Simulation summary

Within r2SCAN+rVV10, monoclinic NSnSr3 (space group C2/m, monoclinic) is found to have an atomic volume of 29.8 Å³/atom. tetragonal CuLaOS (space group P4/nmm, tetragonal) was studied in r2SCAN+rVV10, where its atomic volume equals 16.6 Å³/atom. Measurements on it find a volume of 17.00 Å³/atom (diffraction). trigonal F6LiMoTl (space group P312, trigonal) was studied in PET-OMat-S (machine-learned potential), where its atomic volume equals 17.6 Å³/atom. Within r2SCAN+rVV10, orthorhombic AgPdTi4 (space group Cmmm, orthorhombic) is found to have an atomic volume of 16.4 Å³/atom. Within r2SCAN+rVV10, monoclinic CrF2O2 (space group P2_1/c, monoclinic) is found to have an atomic volume of 12.2 Å³/atom. In the lab, it shows a volume of 12.49 Å³/atom (153 K, diffraction). RbLiPb2Cl6 (space group R3) was studied in r2SCAN+rVV10, where its atomic volume equals 29.6 Å³/atom. Within r2SCAN, TiVCSi (space group P-3m1) (-1.6% uniaxial strain along [0001]) is found to have an atomic volume of 11.9 Å³/atom. AgAlSiSe4 (space group I-4) (+2% uniaxial strain along [001]) was studied in PET-OMAD-S (machine-learned potential), where its atomic volume equals 23.8 Å³/atom.